DFT results

crystal & space group & system & experimental value & method & result \\
\hline
CeTe & Pm-3m & - & - & r²SCAN+rVV10 & calculated E_gap 0.0 eV \\
Al7Pd5Y & Imm2, no. 44 & - & - & r2SCAN & mean atoms-in-molecules (AIM) charge on Y 1.69 e; mean atoms-in-molecules (AIM) charge on Pd -1.99 e; mean atoms-in-molecules (AIM) charge on Al 1.18 e \\
LaTmS3 & P21/m & - & - & r2SCAN & elastic constant C46 -2.4 GPa \\
ZnH2C4O4 & C2/c, no. 15 & - & - & r2SCAN & electric field gradient Vzz at Zn -0.96 ×10²¹ V/m²; η of the EFG at Zn 0.50; modulus of the zinc nuclear quadrupole coupling e²Qq/h 2.83 MHz; highest NQR transition frequency for Zn 0.813 MHz; electric field gradient Vzz at H 2.74 ×10²¹ V/m²; η of the EFG at H 0.05 \\
alpha-Si3N4 & P31c, no. 159 & H_{i}, growth conditions most conducive to defect formation & - & r²SCAN with HSE06 band edges & defect formation energy ΔHD,q (q = 0, EF = EV) 3.10 eV; defect formation energy ΔHD,q (q = -1, EF = EV) 6.21 eV \\
SbB3As4 & P-4m2 & - & - & HSE06 & mean atomic volume 17 Å³ per atom \\
Ni3P & I-4 & - & bulk modulus 195 GPa (schreibersite, 298 K, isothermal, third-order Birch-Murnaghan fit, powder and single-crystal data, synchrotron XRD compression) & r2SCAN & slope of ω(P) for the highest-energy phonon 3.4 cm-1/GPa; mode Grüneisen parameter of the highest-frequency phonon 1.79; minimum mode Grüneisen parameter γ_min (ω ≥ 50 cm-1) 1.52; K 221 GPa \\
AgAuSc & I4mm, no. 107 & uniaxial [110] strain of +2% & - & HSE06 & calculated E_gap 0.0 eV \\
SnMnBiO6(210) slab & P4_2nm, no. 102 & O-terminated, with O, O (out of BiMnSnO2) and BiMnSn beneath & - & r2SCAN & work function Φ 6.2 eV \\
Al2AuZr2 & C2/m, no. 12 & - & - & r2SCAN & calculated band gap in the presence of spin-orbit coupling 0.00 eV \\
HoPO4 & I41/amd & - & volume 11.86 Å³/atom (diffraction) & r2SCAN & mean atomic volume 12 Å³ per atom \\
PtSb & P2_1/m, no. 11 & - & - & r2SCAN & electric field gradient Vzz at Sb -6.73 ×10²¹ V/m²; η of the EFG at Sb 0.52; modulus of the antimony nuclear quadrupole coupling e²Qq/h 88.4 MHz; highest NQR transition frequency for Sb 25.3 MHz \\